Formula	Symmetry	Case	Functional	Remark	Highest zone-center phonon frequency [cm-1]	experiment
MnCaF$_{6}$	R$\bar{3}$, rhombohedral	-4.5% strain along [0001], no Poisson relaxation	DFT (PBEsol)	without LO-TO splitting	629	-
Tl$_{4}$RhLaSi$_{2}$	P4/mmm, tetragonal	-	HSE06 hybrid DFT	without LO-TO splitting	475	-
InCu$_{2}$ScO$_{4}$	P$\bar{3}$m1, trigonal	-	DFT (PBEsol)	without LO-TO splitting	729	-
TaPtSi	F-43m	-	PET-OMat-S (machine-learned potential)	without LO-TO splitting	237	-
ZnNi$_{2}$Au	I$\bar{4}$m2, tetragonal	constrained to the AuCu$_{2}$Zn lattice	r2SCAN meta-GGA	without LO-TO splitting	190	-
CaYSe2	P4/mmm	-	DFT (PBEsol)	without LO-TO splitting	232	-
Ba2YNbO6	Fm-3m	+1.6% biaxial strain in the (001) plane	DFT (PBEsol)	without LO-TO splitting	785	unstrained Ba2YNbO6 (Fm-3m): highest zone-centre phonon = 806 cm⁻¹ (powder, Raman)
ZnSc$_{3}$N	Cmcm, orthorhombic	-	MACE-MPA-0 (machine-learned potential)	without LO-TO splitting	393	-